D0a NbNi₃ was studied in PBE+D3, where its enthalpy of formation equals -0.33 eV/atom. In the lab, it shows a formation enthalpy of -130 kJ/mol (by calorimetry).
Within DFT-r2SCAN, BiO₁₂Sc₆ in R-3 is found to have a theoretical density of 4.98 g cm⁻³.
Within DFT-r2SCAN, AgMn₂Pt₉ in P4/mmm is found to have a N(E_F) of 0.82 per eV per atom.
Within DFT-r2SCAN, Au₃Ga₄SnSr₂ in P-4m2 is found to have an Im ε_inter at ħω = 3 eV of 12 and an Im ε_inter at ħω = 5 eV of 5.0.
Cs₂KO₁₂Pu₃ in R-3m was studied in DFT-r2SCAN, where its effective hole mass parallel to the ab plane equals 6.2 m_0 and its c-axis hole mass m_h,c equals 13 m_0.
Within r2SCAN+rVV10, C8H12Cl6CuN4S2 in P-1 is found to have an avg. Bader charge (Cu) of 0.97 e, an avg. Bader charge (C) of 0.36 e, an avg. Bader charge (N) of -1.32 e, an avg. Bader charge (H) of 0.32 e, an avg. Bader charge (S) of 0.39 e and an avg. Bader charge (Cl) of -0.53 e.
Within PBEsol+DMFT at 600 K with a fixed double counting, Co₃Fe₄Ni in P2/m is found to have a magnetic-ion PDOS normalized to the total DOS at the poorer DMFT gap edge (0 when the gap is absent or determined by a wide band) of 0.00 % and a DMFT lasting moment m averaged over the Fe sites of 2.38 μB.
AsLi₆Sb in P-6m2 was studied in DFT-PBEsol, where its static dielectric constant ε_0 equals 12.7.